- FeAm4OS6 (#186): r2SCAN ΔE_f -1.90 eV/atom
- ordered Ag3Ga0.5Al0.5 (#123): r2SCAN real relative permittivity (n² − k²) at 633 nm -20, ε_2 at 633 nm 7.9
- alpha-Mg2C3: HSE06 maximum first-shell Mg–neighbour separation r_max 2.463 angstrom
- Ta4NiPt (#124): r2SCAN unscreened plasma frequency 3.24 eV, rms electron group velocity at E_F 3.07 ×10⁵ m/s, figure of merit ρ_0λ 15.3 ×10⁻¹⁶ Ω m², lowest plasma frequency ω_p 2.76 eV, maximum Drude plasma frequency 4.03 eV, ρλ along the most favorable axis 10.2 ×10⁻¹⁶ Ω m²
- Rh2Te (#62): PBEsol ΔE_f -0.15 eV/atom
- La2FeIrSi4 (#38): r2SCAN maximum ρλ over the transport axes 57.5 ×10⁻¹⁶ Ω m²
- In2S3 (R-3c), electrons: r2SCAN with spin–orbit coupling peak thermoelectric power factor per relaxation time at 300 K 1.3 ×10¹⁰ W/(m K² s), peak thermoelectric power factor per relaxation time at 600 K 3.5 ×10¹⁰ W/(m K² s), peak thermoelectric power factor per relaxation time at 900 K 6.3 ×10¹⁰ W/(m K² s)
- K2Ag2NpTe4 (#12): r2SCAN+rVV10 V_zz(K) -0.33 ×10²¹ V/m², η of the EFG at K 0.32, K NQCC (absolute value) 0.488 MHz, highest NQR transition frequency for K 0.248 MHz, V_zz(Ag) -0.96 ×10²¹ V/m², η of the EFG at Ag 0.73
- Al6TeSe2S3 (#156): r2SCAN+D4 volume 24.4 Å³ per atom
- Bi2W2O9 (#60), N atom occupying an O lattice site, 8d site (0.09, 0.47, 0.99): r2SCAN with HSE06 band edges zero-phonon line energy E_ZPL for capture of an electron by the defect with charge 0 2.37 eV, relaxation energy for electron capture in charge state 0 0.90 eV, ⟨ħω⟩ (e⁻ capture, initial q = 0) 71 meV, lower-bound estimate of the Huang–Rhys parameter S for electron trapping in charge state 0 12.7, classical CC-diagram barrier to nonradiative electron trapping by a defect of charge 0 0.60 eV, free-to-bound emission peak (radiative electron capture, initial q = 0) 1.47 eV
- SrZnO2(10-10) surface (#152), t_film = 16.3 Å: HISS calculated energy band gap 4.14 eV [experiment: SrZnO2 (Pnma): band gap = 3.95 eV (nanostructure, optical absorption edge)]
- ordered Hg0.5Zn0.5S2C2N2 (#82): r2SCAN in-plane (ab) electron effective mass 2.6 mₑ, electron effective mass along [001] 2.9 mₑ
- GaMoO4F(001) surface (#129), t_film = 8.0 Å: HSEsol surface ionization energy 9.17 eV
- SrYPt2P2 (#164), neutral Y monovacancy, 24-atom supercell, referenced to the pure elements: MACE-MPA-0 (machine-learned potential) E_f 4.60 eV
- Gd2Cl3 (C2/m): HSE06 calculated min. direct gap 1.28 eV [experiment: band gap = 0.85 eV (electrical measurements)]
- NiAgZn4 (C2/m), (100) surface, 12.9 Å film: HSE06 calculated energy band gap 0.00 eV
- Al2BiAs (#122), electron carriers: HSE06 with spin–orbit coupling peak thermoelectric power factor per relaxation time at 300 K for a thermopower magnitude of 100 μV/K or more 8.5 ×10¹⁰ W/(m K² s), peak thermoelectric power factor per relaxation time at 600 K for a thermopower magnitude of 100 μV/K or more 33 ×10¹⁰ W/(m K² s)
- Ag3InTiSe4 (P-43m): r2SCAN+rVV10 ΔE_f -0.49 eV/atom
- Y6ZnSi2S14 (#143): r2SCAN shifted to the HSE06 gap optical absorption edge at 1 μm⁻¹ (direct transitions only) 3.39 eV, calculated energy difference ΔE (absorption onset minus band gap) 0.30 eV, optical absorption edge at 10 μm⁻¹ (direct transitions only) 3.74 eV, optical absorption coefficient for vertical transitions at a wavelength of 589 nm 0.00 per μm, photovoltaic efficiency limit of a 0.5 μm film from direct optical transitions 2.0 %
- BiAl2Te4 (P4/nnc): r2SCAN+rVV10 volume 33.4 Å³ per atom
- Mg6In2N (Fm-3m): r2SCAN V_zz(Mg) -1.82 ×10²¹ V/m², η of the EFG at Mg 0.00, Mg NQCC (absolute value) 8.73 MHz, highest NQR transition frequency for Mg 2.62 MHz, V_zz(In) 0.00 ×10²¹ V/m², V_zz(N) 0.00 ×10²¹ V/m²
- ZrNiPt2 (#123): r2SCAN N_4d(E_F) of Zr in states/(eV·Zr atom) 0.17, N_3d(E_F) of Ni in states/(eV·Ni atom) 0.23, N_5d(E_F) of Pt in states/(eV·Pt atom) 0.041
- MgZrPtZn (F-43m): r2SCAN average volume of magnesium atoms by Bader partitioning 5.5 Å³, average volume of zirconium atoms by Bader partitioning 14.2 Å³, average volume of platinum atoms by Bader partitioning 30.1 Å³, average volume of zinc atoms by Bader partitioning 18.9 Å³
- periclase (MgO), B atom occupying a Mg lattice site: DD-RSH-CAM E(+1/0) - E_VBM 7.20 eV, donor ionization energy (+1/0) 1.37 eV, acceptor ionization energy (0/-1) 7.70 eV, E_CBM - E(0/-1) 0.87 eV